Simulation summary

Calculations on tetragonal ThGe<sub>2</sub> (thorium digermanide) (space group I4<sub>1</sub>/amd) with DFT (r2SCAN) yield a ρ of 9.11 g cm⁻³, an energy above the lowest-energy combination of other phases of 121 meV/atom, a cohesive energy of 5.12 eV atom⁻¹ and a Fermi-level density of states of 0.49 per eV per atom. Experimentally, ThGe2 (phase not stated) has a density of 8.64 g/cm³ (theoretical). Calculations on trigonal MgSb<sub>2</sub>O<sub>6</sub> (magnesium antimonate) (space group P-31m) with r2SCAN+rVV10 yield a ρ of 5.82 g cm⁻³ and a cohesive energy of 4.67 eV atom⁻¹. Measurements on MgSb2O6 (bystromite, P42/mnm) find a density of 5.7 g/cm³ (natural mineral). With DFT (r2SCAN), we obtain for Ag3Co2F10 (space group P-1) (remark: the magnetic order is undecided) a net magnetic moment μ of 0.0 Bohr magnetons per atom. Calculations on BaMg2 (space group P63/mmc) with DFT (PBE) yield a net magnetic moment μ of 0.0 Bohr magnetons per atom. Calculations on monoclinic MgSnO<sub>2</sub>(OH)<sub>2</sub> (space group P2<sub>1</sub>) with hybrid DFT (HSE06) yield a calculated lowest direct bandgap of 4.45 eV. With r2SCAN+rVV10, we obtain for Li2InGaO4 (space group Pc) a ρ of 4.71 g cm⁻³, an energy above the lowest-energy combination of other phases of 47 meV/atom and a cohesive energy of 4.62 eV atom⁻¹. With DFT (r2SCAN), we obtain for tetragonal LiPt<sub>2</sub>Ga (space group I4/mmm) a ρ of 14.26 g cm⁻³, a cohesive energy of 4.74 eV atom⁻¹ and a Fermi-level density of states of 0.20 per eV per atom. Calculations on monoclinic Ba<sub>4</sub>S<sub>3</sub>Cl<sub>2</sub> (space group C2/m) with DFT (r2SCAN) yield a mean atomic volume of 37 Å³ per atom. With DFT (r2SCAN), we obtain for calcium metaborate(I) an ion-clamped dielectric constant of 2.73, a minimum optical phonon frequency at q = 0 of 74 1/cm and a maximum zone-center phonon frequency with LO-TO splitting of 1604 1/cm. Calculations on orthorhombic ScTi<sub>2</sub>Ir<sub>2</sub>B<sub>2</sub> (space group Cmmm) with DFT (r2SCAN) yield a ρ of 10.30 g cm⁻³, an energy above the lowest-energy combination of other phases of 34 meV/atom, a cohesive energy of 6.75 eV atom⁻¹ and a Fermi-level density of states of 0.32 per eV per atom. With DFT (r2SCAN), we obtain for tetragonal CeOs<sub>4</sub>B<sub>4</sub> (space group P4<sub>2</sub>/nmc) a net magnetic moment μ of 0.0 Bohr magnetons per atom. With DFT (r2SCAN), we obtain for the (110) surface of CsCl-type RhIn (space group Pm-3m) a work function of 4.7 eV. Calculations on orthorhombic Tl<sub>2</sub>CdTe<sub>2</sub> (space group Cmc2<sub>1</sub>) with r2SCAN+rVV10 yield a net magnetic moment μ of 0.0 Bohr magnetons per atom. Calculations on orthorhombic LaGdAu (space group Pnma) with DFT (r2SCAN) yield a mean atomic volume of 29 Å³ per atom. With DFT (r2SCAN), we obtain for orthorhombic SrPbO<sub>3</sub> (strontium plumbate) (space group Cmcm) a mean atomic volume of 14 Å³ per atom. As measured, SrPbO3 (Pnma) has a volume of 14.54 Å³/atom (diffraction). Calculations on LiSr2AgH6 (space group Fm-3m) with r2SCAN+rVV10 yield an ω<sub>max</sub>(Γ) without LO-TO splitting of 1301 1/cm. Calculations on NbCl4 (space group C2/m) with r2SCAN+rVV10 yield a formation enthalpy of -1.6 eV atom⁻¹. Experimentally, it has a formation enthalpy of -694.5 kJ/mol (298 K). Calculations on fergusonite-type europium orthotantalate with r2SCAN+rVV10 yield a ρ of 8.74 g cm⁻³, an energy above the lowest-energy combination of other phases of -48 meV/atom and a cohesive energy of 7.01 eV atom⁻¹. Calculations on TiSi2C3 (space group P3m1) (+1.5% biaxial strain in the (0001) plane, other dimensions held) with DFT (PBEsol) yield an average distance from each atom to its closest neighbor of 1.927 angstrom, a minimum first-shell distance around Ti of 2.000 angstrom and a d<sub>max</sub> from Ti to its first coordination shell of 2.078 angstrom. Calculations on Li2CuSi (space group F-43m) (wavelength: 532, thickness: 10) with PBEsol, for the best-conducting or the mean polarisation yield an E<sub>pl</sub> of the lowest plasmon mode (best-conducting or average polarization) of 2.29 eV. With SevenNet-0 (machine-learned potential), we obtain for neutral Si on the Ru site in FeSi-type ruthenium monosilicide (32-atom cell, Si-rich) a formation energy E<sub>f</sub> of 0.1 eV. With PBE0@PBE, we obtain for a (001) slab of monoclinic YNbO<sub>4</sub> (yttrium niobate) (space group P2/c) (10.6 Å film) an E<sub>vac</sub> − E<sub>CBM</sub> of 2.6 eV. With a study of an altermagnet's splitting in HSE06 (with r2SCAN's k-mesh correction), we obtain for tetragonal NaMn<sub>2</sub>SbTe (space group I4mm) a mean altermagnetic spin-splitting energy calculated with the HSE06 hybrid functional of 0.197 eV. Calculations on orthorhombic Fe<sub>2</sub>F<sub>7</sub> (space group Imma) with r2SCAN+U yield a ρ of 3.29 g cm⁻³ and an energy above the lowest-energy combination of other phases of 27 meV/atom. Calculations on monoclinic BiB<sub>3</sub>O<sub>6</sub> (bismuth triborate) (space group P2/c) with DFT (r2SCAN) yield a static dielectric constant ε<sub>0</sub> of 15. Measurements on BiB3O6 (α, C2) find a static permittivity of 13.8 (single crystal, 298 K, eps33 component, constant stress, impedance method). Calculations on tetragonal MgTlIn<sub>2</sub> (space group P4/mmm) with anisotropic Eliashberg theory in PBEsol yield an anisotropic Eliashberg T<sub>c</sub> of 1.9 K. With r2SCAN+rVV10, we obtain for cubic Li<sub>2</sub>RhSb (space group F-43m) a ρ of 6.61 g cm⁻³, an energy above the lowest-energy combination of other phases of 85 meV/atom, a cohesive energy of 3.54 eV atom⁻¹ and a Fermi-level density of states of 0.44 per eV per atom. With DFT (r2SCAN), we obtain for monoclinic B<sub>4</sub>C (boron carbide) (space group Cm) a net magnetic moment μ of 0.0 Bohr magnetons per atom. With DFT (r2SCAN), we obtain for NiAs-type RhBi a ρ of 12.32 g cm⁻³, a cohesive energy of 4.05 eV atom⁻¹ and a Fermi-level density of states of 0.591 per eV per atom. Experimentally, it has a density of 12.5 g/cm³ (powder, 293 K, annealed at 250 C, immersion in CCl4). With VASP (PBEsol), we obtain for RuGa (B<sub>2</sub>) with the Ga-richness parameter set to 0.6 an exposure percentage of the dominant crystal planes of 92.1 % and a mean surface stress ⟨f⟩ of -1.44 N/m. With r2SCAN+rVV10, we obtain for cubic Dy<sub>3</sub>ZnC (space group Pm-3m) a Dy d partial density of states at the Fermi level of 0.62 per eV per Dy atom. With a symmetry test for piezoelectricity, we obtain for orthorhombic CaNH (calcium imide) (space group Pnma) an absolute c-axis piezoelectric strain coefficient d<sub>33</sub> of 0.0 pC/N, a maximum thickness-mode coupling k_t² for longitudinal bulk acoustic waves of 0.0 %, a maximum longitudinal piezoelectric coefficient d<sub>33</sub> of 0.0 pC/N, a largest e<sub>33</sub> over all crystal orientations of 0.00 C/m2, a largest transverse piezoelectric stress coefficient e<sub>31</sub>,f of a film clamped in plane of 0.00 C/m2 and a g<sub>33</sub>,max of 0 mV m/N.